Mg3WO6 (R3), pH: 7 by a Pourbaix diagram (r2SCAN, with tabulated energies of ions and oxides) => Pourbaix decomposition energy at pH 7 and 1.23 V 0.21 eV per atom, mole fraction of constituent elements other than O and H leached or evolved as gas at 1.23 V, pH 7 100 %, PBR based on oxygen-containing solid products (pH 7, 1.23 V) 0.0
ordered NaAgGa₀.₂₅Al₁.₇₅O₄ (P1, No. 1), pH: 7 by a Pourbaix diagram (r2SCAN, with tabulated energies of ions and oxides) => Pourbaix decomposition energy at pH 7 and 1.23 V 0.19 eV per atom, mole fraction of constituent elements other than O and H leached or evolved as gas at 1.23 V, pH 7 50 %
Lu3GeS2 (Immm), pH: 7 by a Pourbaix diagram (r2SCAN, with tabulated energies of ions and oxides) => Pourbaix decomposition energy at pH 7 and 1.23 V 6.14 eV per atom, mole fraction of constituent elements other than O and H leached or evolved as gas at 1.23 V, pH 7 100 %, PBR based on oxygen-containing solid products (pH 7, 1.23 V) 0.0